[PBEsol] V9Ti2Re [Cmmm, No. 65], biaxially strained by +2% in the (010) plane: atomic volume = 14 Å^3/atom
[r²SCAN] UFeSi [Pnma, No. 62]: atomic volume = 17 Å^3/atom; vs measured: volume 16.23 Å³/atom (diffraction)